Computed values

Compound; Space group; Functional; Result; measured
CaCu3Si2; C2/m; DFT-r2SCAN; "unscreened plasma energy of free electrons 4.77 eV; least unscreened plasma energy over polarisations 3.70 eV; lowest plasmon 15.13 eV; plasmonic quality −ε1/ε2 at 633 nm 0.67; sunlight absorbed by an opaque piece 38 %; daylight through a 10 nm film 43 %"; -
Pd2Si; P4/nmm; DFT-r2SCAN; "unscreened plasma energy of free electrons 3.58 eV; least unscreened plasma energy over polarisations 3.36 eV; lowest plasmon 17.72 eV; plasmonic quality −ε1/ε2 at 633 nm 0.15; sunlight absorbed by an opaque piece 44 %; daylight through a 10 nm film 25 %"; Pd2Si (P-62m): plasma energy = 2.8 eV (Drude fit to optical constants)
ZrTaCo2Ir2Zn2; P-4m2; DFT-r2SCAN; "unscreened plasma energy of free electrons 3.76 eV; least unscreened plasma energy over polarisations 3.51 eV; lowest plasmon 15.65 eV; sunlight absorbed by an opaque piece 49 %; daylight through a 10 nm film 22 %; width of hyperbolic range 0.00 eV"; -
Zr4CuO2; Cmcm; DFT-r2SCAN; "unscreened plasma energy of free electrons 3.34 eV; least unscreened plasma energy over polarisations 2.74 eV; lowest plasmon 14.84 eV; sunlight absorbed by an opaque piece 43 %; daylight through a 10 nm film 22 %; width of hyperbolic range 0.00 eV"; -
Sc6FeAs2; P-62m; DFT-r2SCAN; "unscreened plasma energy of free electrons 1.85 eV; least unscreened plasma energy over polarisations 1.72 eV; lowest plasmon 15.84 eV; sunlight absorbed by an opaque piece 51 %; daylight through a 10 nm film 35 %; width of hyperbolic range 0.00 eV"; -
ZnInGa5; P4/mmm; DFT-r2SCAN; "unscreened plasma energy of free electrons 9.16 eV; least unscreened plasma energy over polarisations 8.56 eV; lowest plasmon 13.03 eV; plasmonic quality −ε1/ε2 at 633 nm 1.8; sunlight absorbed by an opaque piece 13 %; daylight through a 10 nm film 10 %"; -
Y2Rh3Sn5; Cmc21; DFT-r2SCAN; "unscreened plasma energy of free electrons 3.21 eV; least unscreened plasma energy over polarisations 1.52 eV; lowest plasmon 15.86 eV; sunlight absorbed by an opaque piece 47 %; daylight through a 10 nm film 23 %; width of hyperbolic range 0.00 eV"; -
La2Ir3PtGa4; P-4m2; DFT-r2SCAN; "unscreened plasma energy of free electrons 3.92 eV; least unscreened plasma energy over polarisations 3.06 eV; lowest plasmon 14.14 eV; sunlight absorbed by an opaque piece 42 %; daylight through a 10 nm film 24 %; width of hyperbolic range 0.00 eV"; -